Calculated properties

Formula	Symmetry	System	Functional	Result	experiment
Ti2TcAl	Fm-3m	-	DFT (r2SCAN)	volume 15.3 Å³/atom	-
Co1 Cs3 Cu1 O5	P2_1	-	the learned potential PET-OMATPES, at its own relaxed structure and not DFT's	volume in a learned potential, at its own relaxed structure 21.88 Å³ per atom; formation energy in a learned potential, at its own relaxed structures -1.249 eV per atom; energy above rivals in a learned potential, at its own relaxed structures 49 meV per atom	-
Sc2CoC2	Immm	no spin	DFT (r2SCAN)	volume 10.8 Å³/atom	-
h-WO3	P6/mmm	-	DFT (r2SCAN)	formation energy -2.27 eV/atom	WO3 (P21/c): formation enthalpy -842.9 kJ/mol